DFT results

Q: What does r2SCAN meta-GGA give for TiGaGe [Cmcm]?
A: The atomic volume is 15.8 Å3/atom.

In the lab, Cu2Se (F-43m) shows a volume of 16.60 Å³/atom (diffraction).
Q: What does r2SCAN meta-GGA give for Cu2Se [Pn-3m]?
A: The atomic volume is 23.1 Å3/atom.

Q: What does PET-OMAD-S (machine-learned potential) give for Rb2HCl [P4/mmm]?
A: The atomic volume is 32.2 Å3/atom.

Task: estimate the DFT (PBEsol) result for WZr2TiN4 [Pmm2].
Answer: atomic volume 10.6 Å3/atom

Task: estimate the DFT (PBEsol) result for Y4Ir7Si6 [Im-3m].
Answer: atomic volume 16.2 Å3/atom

Task: estimate the PET-OMAD-S (machine-learned potential) result for SnSi3 [P3m1].
Answer: atomic volume 23.3 Å3/atom

Task: estimate the r2SCAN meta-GGA result for Zr4Fe3Al16 [P4/mmm].
Answer: atomic volume 16.2 Å3/atom

Task: estimate the r2SCAN meta-GGA result for Nb2C [Pnnm].
Answer: atomic volume 14.0 Å3/atom